DFT results

According to PBE0, Be₂CdSSe₂ (Cmc2₁) (with the lattice vectors of Be₂ZnSSe₂) has a theoretical smallest direct gap of 4.546 eV.
According to DD-RSH-CAM, CaGeCl₄ (C2/m) (with the lattice vectors of CaSnCl₄) has a theoretical smallest direct gap of 5.282 eV.
According to SCAN+rVV10, In₆AlAs₆P (R3m) (biaxial ε_∥ = -2%, (0001) plane) has a theoretical smallest direct gap of 0.228 eV.
According to GW (G0W0 from HSE06), AgCu₂PS₄ (Pmn2₁) (+2.4% uniaxial deformation along [010]) has a theoretical smallest direct gap of 2.494 eV.
According to DFT-HSE06, CdGa4As4S (R3m) (on the lattice of ZnGa4As4S) has a theoretical smallest direct gap of 1.667 eV.
At the AM05 level, rubidium tetrabromozincate (I4/mmm) shows a theoretical smallest direct gap of 2.680 eV.
According to DFT-HSE06, C₆H₁₄F₂N₂O₁₀Sn₂ (P1̄) (at p = 1 GPa) has a theoretical smallest direct gap of 3.894 eV and a hole mass (harmonic mean over directions) of 2.244 m_e.
At the HLE17 level, Sc3InN4 (I4/mmm) (+2% uniaxial strain along [001], other dimensions held) shows a theoretical smallest direct gap of 1.094 eV.
At the HSE06+D3(BJ) level, C₈H₁₂N₄ (P1̄) (at p = 2 GPa) shows a theoretical smallest direct gap of 4.817 eV.
At the HISS level, C₁₆H₂₄Cl₂N₂O₄ (P1̄) (biaxial ε_∥ = +2%, (001) plane) shows a theoretical smallest direct gap of 2.961 eV.
According to DFT-HSE06, MgCd₃Zn₃Se₇ (R3m) has a theoretical smallest direct gap of 1.857 eV.
According to DFT (LDA), silver tricyanomethanide (Ima2) (biaxial ε_∥ = +1.6%, (010) plane) has a theoretical smallest direct gap of 3.364 eV.
At the DFT-HSE06 level, InGaAs₂ (P3m1) shows a theoretical smallest direct gap of 0.529 eV. When Ga0.5In0.5As (alloy, F-43m) is measured, the band gap is 0.72 eV (polycrystal, 300 K, direct, n = 5e16 to 2.5e18 cm-3, photoconductivity).
According to DFT-HSE06, SiO2 (P21/c) (-3% biaxial strain in the (001) plane) has a theoretical smallest direct gap of 7.600 eV. Measurements on unstrained SiO2 (P42/mnm) find an optical gap of 8.75 eV (single crystal, 290 K, optical absorption threshold).
According to evGW0@r2SCAN, In₄Ga₂P₃As₃ (P3m1) (at p = 4 GPa) has a theoretical smallest direct gap of 1.133 eV.
At the HISS level, Hg₅S₄Te (I4̄m2) shows a theoretical smallest direct gap of 0.315 eV and a hole mass (harmonic mean over directions) of 0.112 m_e.